Computed values

formula  symmetry  case  experiment  method  remark  top optical phonon [cm⁻¹]
dipotassium chromate  Pnma  -  -  PBE0  without LO-TO splitting  994
MgCd₂SeSTe  Cm  +3% biaxial strain in the (001) plane, other dimensions held  -  HSE06  without LO-TO splitting  293
Ag3NbSe2Te2  Cmm2  -  -  r2SCAN  without LO-TO splitting  285
Ti₂NbMg  P4/mmm  -  -  PBEsol  without LO-TO splitting  277
C40 chromium disilicide  P6₂22  -3.6% uniaxial strain along [0001]  unstrained CrSi2 (P6422): highest zone-centre phonon 456 cm⁻¹ (single crystal, 295 K, circularly polarised Raman)  r2SCAN  without LO-TO splitting  525
Rb₂KTeH  P4/mmm  -  -  r2SCAN  without LO-TO splitting  700
ScIrRhSi2  I-4m2  -  -  PBEsol  without LO-TO splitting  539
LaNi₂Ag₃  P6/mmm  -  -  PBEsol  without LO-TO splitting  270
SnZnSe₂  R3m  -  -  vdW-DF2  without LO-TO splitting  208
SrCaYBiO6  P-1  -  -  r2SCAN  without LO-TO splitting  659
Ta₂Nb  I4/mmm  -  -  PET-MAD-S 1.6 (machine-learned potential)  without LO-TO splitting  151
MgZn₄STe₄  I4̄m2  -  -  SevenNet-l3i5 (machine-learned potential)  without LO-TO splitting  269